{"formula": "MoIn2S2", "sg": "P3m1", "case": "wavelength: 633, thickness: 10", "xc": "r²SCAN+rVV10", "smallest principal value of ħω_p [eV]": 0.24, "second-highest principal plasma energy divided by the highest": 1, "optical reflectance for 633 nm light [%]": 69, "quasi-static Q_LSPR (−ε1/ε2) at 633 nm": 1.15, "perceptual lightness L*": 78, "CIELAB a*": 13}
{"formula": "InScNa2Br6", "sg": "C2/m", "xc": "r²SCAN+rVV10", "density ρ [g/cm³]": 3.49, "formation energy ΔEcp relative to the most competing phases [meV per atom]": 64, "E_coh [eV/atom]": 3.39}
{"formula": "LaLiS2", "sg": "P3m1", "xc": "HSE06 hybrid DFT", "theoretical Eg^dir [eV]": 4.03}
{"formula": "lithium aluminum telluride", "sg": "I-42d", "xc": "r²SCAN+rVV10", "magnetization M [μB/atom]": 0.00}
{"formula": "alpha-iron(III) oxide", "xc": "r²SCAN+U", "bulk modulus (K) [GPa]": 215, "elastic shear modulus [GPa]": 93, "Young's modulus E [GPa]": 243, "measured": "bulk modulus = 199 GPa (hematite, isothermal, pressure derivative assumed 4, powder XRD), shear modulus = 91 GPa (hematite, 298 K), Young's modulus = 275 GPa (hematite)"}
{"formula": "CsMnH3", "sg": "P63/mmc", "xc": "r²SCAN+rVV10", "maximum local moment m_max [μB]": 3.69, "magnetic polarization J [T]": 0.00, "E(lowest non-FM order) − E(FM) [meV per magnetic atom]": -134}
{"formula": "HgZn2SeTe2", "sg": "I-4m2", "xc": "PET-OMAD-S (machine-learned potential)", "formation energy per atom [eV/atom]": -0.37}
{"formula": "LiMgAgIn", "sg": "F-43m", "xc": "r2SCAN meta-GGA", "transparency bandwidth above the lowest plasmon energy [eV]": 0.00, "hyperbolic bandwidth [eV]": 0.00, "chroma √(a*² + b*²)": 18, "perceptual lightness L*": 77, "CIELAB a*": -9, "b*": -16}
{"formula": "Ce2O2CN2", "sg": "P-3m1", "xc": "DFT (PBEsol)", "f → unoccupied band transition energy within Hubbard-I [eV]": 3.0}
{"formula": "YSn2", "sg": "Cmmm", "xc": "r2SCAN meta-GGA", "theoretical energy gap [eV]": 0.00}
{"formula": "NbNaS2", "sg": "P6_3/mmc", "xc": "PET-OMAD-S (machine-learned potential)", "volume per atom [A^3/atom]": 17.5, "measured": "volume = 17.81 Å³/atom (diffraction)"}
{"formula": "Cu4BrCl3", "sg": "P-43m", "xc": "GFN1-xTB (tight binding)", "mh* (harmonic average over directions) [m_0]": 2.302, "VRH shear modulus G [GPa]": 12.34, "VRH-averaged elastic modulus E [GPa]": 34.54, "highest Gamma-point phonon wavenumber of the calculated cell [1/cm]": 247.6, "enthalpy of mixing ΔH_mix from the F-43m end members CuBr and CuCl [meV per atom]": -3.304, "Poisson's ratio (Hill)": 0.399}
{"formula": "EuLiSb", "sg": "P-6m2", "xc": "r2SCAN meta-GGA", "bulk modulus B0 [GPa]": 35}
{"formula": "ReRhAs2Te2", "sg": "Pc", "xc": "r²SCAN+rVV10", "magnetization M [μB/atom]": 0.00}
{"formula": "Ga2PSb", "sg": "P3m1", "case": "cell parameters taken from In2PSb", "xc": "rSCAN", "average DOS within approximately ±0.2 eV of the Fermi level [states/eV per atom]": 0.068}
{"formula": "chromium(II) bromide", "sg": "Pnnm", "xc": "r²SCAN+U+rVV10", "density ρ [g/cm³]": 4.38, "measured": "CrBr2 (monoclinic, C2/m): density = 4.236 g/cm³ (298 K)"}
{"formula": "AlCuAg", "sg": "P3m1", "xc": "PET-OMat-S (machine-learned potential)", "VRH shear modulus G [GPa]": 32.13, "VRH-averaged elastic modulus E [GPa]": 87.67, "elastic modulus C11 [GPa]": 146.3, "elastic modulus C12 [GPa]": 91.43, "elastic modulus C13 [GPa]": 76.29, "elastic modulus C33 [GPa]": 189.3}
{"formula": "hexagonal lanthana", "sg": "P-3m1", "xc": "DFT-LDA", "theoretical lowest direct bandgap [eV]": 3.810, "measured": "La2O3 (C-form, Ia-3): optical gap = 5.6 eV (film, onset of strong absorption, UV absorption edge)"}
{"formula": "titanium dichloride", "sg": "P4_2/mnm", "xc": "r²SCAN+U+rVV10", "density ρ [g/cm³]": 2.88, "measured": "TiCl2 (P-3m1): density = 3.13 g/cm³ (298 K)"}
{"formula": "CoNa3Cl6", "sg": "R-3", "xc": "r²SCAN+U", "formation energy per atom [eV/atom]": -1.50}
{"formula": "Pt2LaSi2", "sg": "P4/nmm", "case": "spin-unpolarized", "xc": "DFT (PBE)", "elastic shear modulus [GPa]": 50, "Young's modulus E [GPa]": 135}
{"formula": "AlNaTe2", "sg": "C2/c", "xc": "r²SCAN+rVV10", "volume per atom [A^3/atom]": 29.9}
{"formula": "NbFeAs", "sg": "F-43m", "xc": "DFT (PBEsol)", "density ρ [g/cm³]": 8.310, "nearest-neighbor distance averaged over all atoms [Å]": 2.439, "lattice constant a [Å]": 5.633, "⟨d⟩ from the As site to its 4 NNs [Å]": 2.439}
{"formula": "ZnCa4O5", "sg": "I4/m", "case": "(110) face, film thickness 10.6 Å", "xc": "GLLB-SC", "theoretical energy gap [eV]": 5.52}